First-principles data

Task: estimate the DFT (r2SCAN) result for ZrAu₄Zn₃ [R3̄m].
Answer: formation enthalpy -0.34 eV per atom

Task: estimate the DFT (r2SCAN) result for Li₂CaSnF₈ [I4̄].
Answer: electron effective mass m* 0.93 m0

Q: What does r2SCAN+rVV10 give for hexagonal Co(101̄1)/CdSnAs₂(110)?
A: The shortest nearest-neighbor distance across the interface is 2.40 Å and the interfacial dipole is 0.534 eV.

Q: What does DFT (r2SCAN) give for Sn₆SiO₈ [F4̄3m]?
A: The median photon energy of the optical transitions is 5.313 eV.

Q: What does DFT (r2SCAN) give for SrSc₄S₆ [Cmcm]?
A: The minimum scandium–sulfur bond distance d_min is 2.51 Å and the minimum strontium–sulfur bond distance d_min is 2.90 Å.

Q: What does DFT (r2SCAN) give for CaCrGe₃ [P6₃/mmc]?
A: The modulus of rigidity (G) is 49.1 GPa, the elastic modulus is 120 GPa, the Poisson's ratio ν is 0.22, the mass density is 5.46 g cm⁻³, the bulk modulus under hydrostatic loading is 68.9 GPa and the AU is 0.18.

Task: estimate the SevenNet-0 (machine-learned potential) result for ZrRuFeGe [F4̄3m].
Answer: minimum optical phonon frequency ω_min at the Γ point (imaginary modes negative) 77.46 cm⁻¹

Q: What does DFT (r2SCAN) give for ScAsS [Pnma]?
A: The mass density is 4.26 g cm⁻³, the formation energy with respect to competing phases is 110 meV/atom and the cohesive energy is 4.74 eV per atom.

Q: What does DFT (PBEsol) give for Sn4Ge7Si [P3m1]?
A: The atomic volume is 26.3 Å³/atom.

Q: What does CHGNet 0.3.0 (machine-learned potential) give for ZnHgO₂ [C2/c] (-3% biaxial strain in the (001) plane)?
A: The atomic volume is 13.7 Å³/atom.

Task: estimate the DFT (r2SCAN) result for BaCaAu₄In₂ [R3̄m].
Answer: magnitude of the Ca quadrupole coupling constant 0.641 MHz, highest Ca NQR frequency 0.137 MHz, electric field gradient Vzz at In 14.0 ×10²¹ V/m², asymmetry parameter η of the In EFG tensor 0.00, magnitude of the In quadrupole coupling constant 262 MHz and highest In NQR frequency 43.6 MHz

Task: estimate the DFT (r2SCAN) result for the 193Ir Mössbauer spectrum of La₂Ir₃ZnGe₄ [P4̄m2].
Answer: average Mössbauer isomer shift (IS) referenced to iridium metal 0.32 mm/s

Task: estimate the r2SCAN+rVV10 result for defect chalcopyrite cadmium indium telluride [I4̄].
Answer: electron effective mass m* 0.14 m0
In experiments on it, the electron mass is 0.15 m_e (approximate, nearly independent of composition across the CdIn2Se4-CdIn2Te4 alloys, thermoelectric power).

Task: estimate the G₀W₀@r2SCAN (with r2SCAN's spin-orbit coupling added) result for anti-K2NiF4-type Ca₄Bi₂O.
Answer: calculated min. direct gap (G0W0, incl. SOC) 1.77 eV and smallest vertical gap minus band gap by single-shot GW including spin-orbit effects 0.29 eV

Q: What does DFT (r2SCAN) give for La₃Zn₂In [Cmmm]?
A: The partial DOS of La 5d states at EF per eV and La atom is 1.52, the partial DOS of La 4f states at EF per eV and La atom is 0.16, the partial DOS of Zn 3d states at EF per eV and Zn atom is 0.018, the partial DOS of In 5s states at EF per eV and In atom is 0.042 and the partial DOS of In 5p states at EF per eV and In atom is 0.91.

Task: estimate the DFT (r2SCAN) result for Sr2Al7Ge [P4mm].
Answer: mass density 3.30 g cm⁻³

Task: estimate the DFT (r2SCAN) result for CaMg5 [P6/mmm].
Answer: real part of the relative permittivity at 633 nm -20 and imaginary part of the dielectric constant at a wavelength of 633 nm 15

Task: estimate the DFT (PBEsol) result for Zn₂MnPN₄ [Amm2].
Answer: atomic volume 10.5 Å³/atom

Task: estimate the r2SCAN+rVV10 result for Cs₂HgSb₄S₈ [P1̄].
Answer: atomic volume 30.5 Å³/atom
Experimentally, it has a volume of 30.05 Å³/atom (296 K, diffraction).

Task: estimate the DFT (r2SCAN) result for Sc₂ZrGa₄ [I4/mmm].
Answer: volume-normalized absorption cross section of a small nanosphere in water (400–700 nm) 13 μm²/μm³ and volume-normalized absorption cross section of a small nanosphere in water (700–1350 nm) 7.0 μm²/μm³

Task: estimate the PBEsol+DMFT result for MnSnIn₄S₈ [R3m] (remark: not the ground state).
Answer: largest screened d-shell local moment in the paramagnetic phase 1.903 Bohr magnetons and max. d-shell μ_inst 2.429 Bohr magnetons

Q: What does DFT (r2SCAN) give for Rh2SiBi [Pmc21]?
A: The ⟨q_Bader⟩(Rh) is -0.68 e, the ⟨q_Bader⟩(Si) is 0.87 e and the ⟨q_Bader⟩(Bi) is 0.49 e.

Q: What does DFT (r2SCAN) give for LaRh₃P [I4mm]?
A: The avg. Im ε_inter for λ from 800 to 2500 nm is 35.

Task: estimate the DFT (r2SCAN) result for Ac2PaSnN5 [Cmc21].
Answer: 2p-projected electron count per N site in the occupied bands 3.9 and VBM-referenced center of mass of the occupied N 2p partial DOS -1.69 eV

Task: estimate the DFT (r2SCAN) result for Mg₃Pt₄Cu [P4/mmm].
Answer: average Bader volume of Mg 5.0 Å3, average Bader volume of Pt 23.1 Å3 and average Bader volume of Cu 11.5 Å3

Q: What does DFT (r2SCAN) give for Ca₃Ni₈Pt [R3̄m]?
A: The bare plasma frequency ωpl is 3.09 eV, the root-mean-square Fermi velocity is 2.91 ×10⁵ m/s, the electrical resistivity times electron MFP is 16.9 ×10⁻¹⁶ Ω m², the lowest plasma frequency ωp is 2.76 eV, the ωp,max is 3.24 eV and the resistivity–mean free path product along the best axis is 15.1 ×10⁻¹⁶ Ω m².

Q: What does r2SCAN+rVV10 give for tetrachloro(2,2'-bipyridine)platinum(IV) (PtC₁₀N₂H₈Cl₄) [P1̄]?
A: The modulus of rigidity (G) is 6.3 GPa, the elastic modulus is 16.5 GPa, the Poisson's ratio ν is 0.31, the mass density is 2.66 g cm⁻³, the bulk modulus under hydrostatic loading is 13.6 GPa and the AU is 4.2.

Task: estimate the DFT (r2SCAN) result for SrCa2 [Immm].
Answer: average Bader volume of Sr 35.0 Å3 and average Bader volume of Ca 53.3 Å3

Task: estimate the DFT (r2SCAN) result for Ag₃SeF₂ [Immm].
Answer: partial DOS of Ag 4d states at EF per eV and Ag atom 0.18, partial DOS of Se 4p states at EF per eV and Se atom 0.65 and partial DOS of F 2p states at EF per eV and F atom 0.075

Task: estimate the DFT (r2SCAN) result for the (100) Ce₄NS₃Cl₃ surface [Cmc2₁] (Cl (out of CeSCl) termination above CeS (out of CeSCl) and Ce₂NSCl).
Answer: outward relaxation of surface Cl atoms relative to the slab center -0.13 Å

Task: estimate the DFT (r2SCAN) result for CaTiSi₂O₇ [C2].
Answer: electric field gradient Vzz at Ca 6.22 ×10²¹ V/m², asymmetry parameter η of the Ca EFG tensor 0.57, magnitude of the Ca quadrupole coupling constant 6.14 MHz, highest Ca NQR frequency 1.27 MHz, electric field gradient Vzz at Ti -3.43 ×10²¹ V/m² and asymmetry parameter η of the Ti EFG tensor 0.18

Task: estimate the DFT (r2SCAN) result for C15 HfFe₂ (remark: metallic, and in good metals electrons carry most of the heat).
Answer: κe at 300 K (Wiedemann–Franz, PBEsol) 37 W/(m·K), ratio of bulk modulus to shear modulus 1.60, compressional wave velocity 5.05 km/s, transverse wave speed cT 2.95 km/s, average sound velocity 3.27 km/s, characteristic Debye temperature Θ 399 K and minimum phonon thermal conductivity 1.0 W/(m·K)